First-principles data

NaTbSe2 [No. 166] by TASK -> net spin moment 1.5 Bohr magnetons per atom
CrTi3Sn2(PO4)6 [No. 146] by r2SCAN+U -> net spin moment 0.1 Bohr magnetons per atom
Bi2B3Br3 [No. 140] by r2SCAN+rVV10 -> net spin moment 0.0 Bohr magnetons per atom
MgNi2(PO4)2 [C2/c] by r2SCAN+U -> net spin moment 0.0 Bohr magnetons per atom
GaHf2NbO8 [I-42m] by GGA-PBEsol -> net spin moment 0.0 Bohr magnetons per atom
Ba2OsBiO6 [No. 148], +1.5% uniaxial strain parallel to [1-100] by rev-vdW-DF2 (remark: not the ground state) -> net spin moment 0.3 Bohr magnetons per atom
La3Y2Pd2 [No. 12] by r²SCAN -> net spin moment 0.1 Bohr magnetons per atom
NiAsS [P21/c] by r²SCAN -> net spin moment 0.0 Bohr magnetons per atom
Fe2B2O5 [P-1] by r2SCAN+U -> net spin moment 0.0 Bohr magnetons per atom
Y2IrCo [P4/mmm] by WC -> net spin moment 0.1 Bohr magnetons per atom
Rb2Ce2NpS6 [No. 12] by r2SCAN+rVV10 -> net spin moment 0.5 Bohr magnetons per atom
Ga3Al8BiP12 [P1] by B3LYP -> net spin moment 0.0 Bohr magnetons per atom
Na2ScRuO6 [No. 123], P4/mmm configuration, 33% heteroatomic pairs by GGA-PBEsol -> net spin moment 0.0 Bohr magnetons per atom
FeCu4Au5 [P4/mmm] by r²SCAN -> net spin moment 0.0 Bohr magnetons per atom
MAB phase Mo2AlB2 by r²SCAN -> net spin moment 0.0 Bohr magnetons per atom
ferrosilite (FeSiO3) [No. 61] by RPBE (remark: in its own antiferromagnetic order) -> net spin moment 0.0 Bohr magnetons per atom
Fe4Al3Ge [P4/mmm] by r²SCAN -> net spin moment 0.0 Bohr magnetons per atom
Fr2AgAmI6 [No. 225] by r2SCAN+rVV10 -> net spin moment 0.6 Bohr magnetons per atom
FeB-type MnB [No. 62] by r2SCANh -> net spin moment 1.1 Bohr magnetons per atom [observed: saturation moment per atom 0.93 μB (VSM)]
GaHfNbO6 [No. 82] by r²SCAN -> net spin moment 0.0 Bohr magnetons per atom
AmOBr, atomically thin sheet, under an in-plane biaxial strain of +0.75% by GGA-PBEsol -> net spin moment 2.0 Bohr magnetons per atom
GeSe2 [No. 164] by HSE06+D3 -> net spin moment 0.0 Bohr magnetons per atom
KIn2TiCl6 [No. 146], -2% uniaxial strain parallel to [1-100] by GGA-PBEsol -> net spin moment 0.1 Bohr magnetons per atom
Gd2CN2O2 [P-3m1], -0.75% biaxial strain in the (0001) plane by r²SCAN -> net spin moment 2.0 Bohr magnetons per atom
Ni7Cd [No. 225] by PBEsol+SOC (remark: doubtful) -> net spin moment 0.4 Bohr magnetons per atom
Cu3ScO3 [P2] by r²SCAN -> net spin moment 0.0 Bohr magnetons per atom
CuAl3As2Se2 [No. 115] by r2SCANh -> net spin moment 0.0 Bohr magnetons per atom
Ti2PdZn [No. 139] by r²SCAN -> net spin moment 0.0 Bohr magnetons per atom
CoPd7 [No. 139] by WC -> net spin moment 0.5 Bohr magnetons per atom
TiCo4Ga [No. 216] by r²SCAN -> net spin moment 1.0 Bohr magnetons per atom
HfTaSe4 [No. 12] by r²SCAN -> net spin moment 0.0 Bohr magnetons per atom
ZrTaNi2Si4 [No. 99] by LDA -> net spin moment 0.0 Bohr magnetons per atom